First-principles data

Crystal, Space group, Case, observed, Functional, net magnetic moment μ [μB per atom]
MnS₂, "C2/m, no. 12", -, -, r2SCAN+rVV10, 0.00
Ir₂AlO₆, "Pbcn, no. 60", -, -, r2SCAN, 0.09
UPt2In, I4/mmm, "+3% biaxial strain in the (001) plane, other dimensions held", -, HISS, 0.00
Hg₂Rh₄Sc₃H, "I4/mmm, no. 139", -, -, PBEsol, 0.00
Ga₂Fe₈Si, "C2/m, no. 12", -, -, r2SCAN, 1.84
NiNdSi₃, "I4mm, no. 107", -, -, PBEsol, 0.65
FeB, "Pnma, no. 62", on the lattice of VB, "unstrained FeB (beta-FeB type, Pnma): saturation moment per atom = 0.55 μB (4 K, magnetometry)", OFR2, 0.99
Ni₂Ge₃O₈, "Cmce, no. 64", -, -, r2SCAN+U, 0.00